compound & space group & system & method & remark & result & experimental value \\
\hline
alpha-As2Te3 & C2/m & - & r2SCAN+rVV10 & - & gap slope with pressure -13.0 meV/GPa; calculated gap slope with log volume 0.31 eV; calculated least direct gap slope with log volume 0.63 eV; hydrostatic bulk modulus 23.7 GPa & bulk modulus 24 GPa (powder, high-pressure X-ray diffraction) \\
NaLi2NpO4 & Cm & - & HSE & - & calculated least direct gap 3.42 eV & - \\
HfAuGe2 & P4/nmm & - & r²SCAN & - & field gradient's asymmetry (Hf) 0.00 & - \\
Th2PdSi3 & Fmmm & - & r²SCAN & - & calculated band gap 0.00 eV & - \\
Sr3AlP3 & Cmce & P on the Al site & r2SCAN+rVV10 with HSE06 band edges & further charges may be stable & transition level above valence band (+2/0) 0.94 eV; transition level below conduction band (+2/0) 0.86 eV; transition level above valence band (0/-1) 1.63 eV; transition level below conduction band (0/-1) 0.17 eV & - \\
KIrH2Cl8 & P-1 & - & r2SCAN+rVV10 & - & mean electron mass 6.30 m_e & - \\
MnHf14ZrO32 & P1 & - & r²SCAN & the magnetic order is undecided & largest atomic moment 2.54 μB; magnetisation 0.06 T; lead of parallel spins over the best other order 0.0 meV per magnetic atom & - \\
Zn2(O2)F4 & C2/m & - & r2SCAN+rVV10 & - & mean Bader basin volume (Zn) 8.9 Å³; mean Bader basin volume (O) 15.6 Å³; mean Bader basin volume (F) 14.2 Å³ & - \\
La5Ti4N10 & I4/mmm & - & r²SCAN & - & bulk modulus 149 GPa & - \\
TaAl & P-6m2 & - & GGA-PBEsol & - & phonon-limited resistivity at 300 K 14.2 μΩ cm & TaAl (phase not stated): resistivity 27 μΩ cm \\
CaBi2PtO6 & R3 & - & r²SCAN & - & calculated least direct gap slope with log volume -0.82 eV; hydrostatic bulk modulus 93.6 GPa & - \\
LaInS2 & R-3m & at 1.5 GPa & AM05 & - & mean electron mass 1.09 m_e & - \\
RuIr3Ga4 & Pmmm & - & r²SCAN & - & colour CIELAB (L*) 73; colour CIELAB (a*) 2; colour CIELAB (b*) 1; colour CIELAB (C*) 2 & - \\
CaScMg & P4/nmm & - & r²SCAN & - & net moment 0.00 μB/atom & - \\
rocksalt MgO & Fm-3m & Zn diffusing interstitially, net charge 0 & r²SCAN & - & migration barrier (in all three dimensions) 0.87 eV & - \\
NaMnO2 & Pmmn & - & r2SCAN+U & - & vibrational free energy (50 K) 63 meV/atom; vibrational free energy (100 K) 62 meV/atom; vibrational free energy (200 K) 54 meV/atom; vibrational free energy (298 K) 38 meV/atom; vibrational free energy (600 K) -47 meV/atom; vibrational free energy (1000 K) -216 meV/atom & - \\
BaZrAs2O8 & P-3 & - & GGA-PBEsol & - & calculated widest gap near the Fermi level 4.103 eV; calculated gap between filled and empty levels 4.103 eV & - \\
Co5Pd4Ni & P3m1 & Pt incorporated on the Co sublattice (site 3 of 5), doped with 20% platinum & WC & - & density of states within about 0.4 eV of the Fermi level 1.104 states/eV per atom; spin polarisation near the Fermi level -61.85 %; net spin moment of the cell 9.602 μB; largest spin moment on one atom 1.964 μB & - \\
wurtzite GaN & - & Ga on the N site & r2SCAN with HSE06 band edges & further charges may be stable & unpaired electrons (charge +4) 0.00; unpaired electrons (charge +3) 1; unpaired electrons (charge +1) 1; unpaired electrons (charge -1) 1 & - \\
K3YbV2O8 & P-3m1 & - & r2SCAN and HSE06 & - & strongest infrared line 757 cm-1; strongest infrared line's intensity 6661 km/mol; total infrared intensity 11218 km/mol; highest polar longitudinal frequency 1013 cm-1 & - \\
Y4SbTe3 & Pm-3m & - & r2SCAN+rVV10 & - & reflectance (450 nm) 25 %; reflectance (550 nm) 20 %; reflectance (633 nm) 18 %; reflectance (650 nm) 17 % & - \\
Ruddlesden–Popper Li2CaTa2O7 & Pnma & - & r²SCAN & - & volume 11.4 Å³/atom & - \\
Ta2NbWB4 & Amm2 & - & r²SCAN & metallic, and in good metals electrons carry most of the heat & bulk over shear modulus 1.39; longitudinal sound speed 6.86 km/s; transverse sound speed 4.15 km/s; mean sound speed 4.59 km/s; Debye temperature 614 K; minimum lattice thermal conductivity 1.7 W/(m K) & - \\
AlHf3N2 & P6_3/mmc & - & r²SCAN & - & colour CIELAB (L*) 83; colour CIELAB (a*) -2; colour CIELAB (b*) 9; colour CIELAB (C*) 9 & - \\
TiMo2Al2 & - & (100)-oriented slab, film thickness ~10 Å, plane indexed on the ordered lattice, Ge replacing the outermost Al atoms & optB88-vdW & - & calculated band gap 0.00 eV & - \\
La2HfRh3As4 & P-4m2 & - & r²SCAN & - & plasma frequency 2.70 eV; rms Fermi velocity 4.35 ×10⁵ m/s; resistivity times mean free path 37.1 ×10⁻¹⁶ Ω m²; lowest plasma frequency 0.77 eV; highest plasma frequency 3.26 eV; resistivity times mean free path along best axis 26.2 ×10⁻¹⁶ Ω m² & - \\
MgTi3N & Pm-3m & - & r²SCAN & - & density of states within about 0.2 eV of the Fermi level 0.603 states/eV per atom; Drude plasma energy (mean over directions) 3.240 eV; resistivity times mean free path, ρλ (mean over directions) 15.04 10⁻¹⁶ Ω m² & - \\
Pa2GeAs3 & P-4m2 & - & r²SCAN & - & states at the Fermi level 0.53 per eV per atom & - \\
Mg3ZnO4 & Cmmm & H interstitial defect & DD-RSH-CAM & - & transition level above valence band (+1/-1) 5.79 eV; transition level below conduction band (+1/-1) 1.36 eV & - \\
Ca2HfRh4As3 & P-4m2 & - & r²SCAN & - & field gradient Vzz (Ca) -0.61 ×10²¹ V/m²; field gradient's asymmetry (Ca) 0.19; quadrupole coupling size (Ca) 0.603 MHz; highest NQR line (Ca) 0.129 MHz; field gradient Vzz (Hf) 4.33 ×10²¹ V/m²; field gradient's asymmetry (Hf) 0.00 & - \\
Na2VOF4 & C2/c & - & r2SCAN+U & - & vibrational free energy (50 K) 54 meV/atom; vibrational free energy (100 K) 52 meV/atom; vibrational free energy (200 K) 40 meV/atom; vibrational free energy (298 K) 19 meV/atom; vibrational free energy (600 K) -84 meV/atom; vibrational free energy (1000 K) -276 meV/atom & - \\
VCrRh6 & P-6m2 & - & r²SCAN & - & mean Bader basin volume (V) 9.1 Å³; mean Bader basin volume (Cr) 9.5 Å³; mean Bader basin volume (Rh) 14.8 Å³ & - \\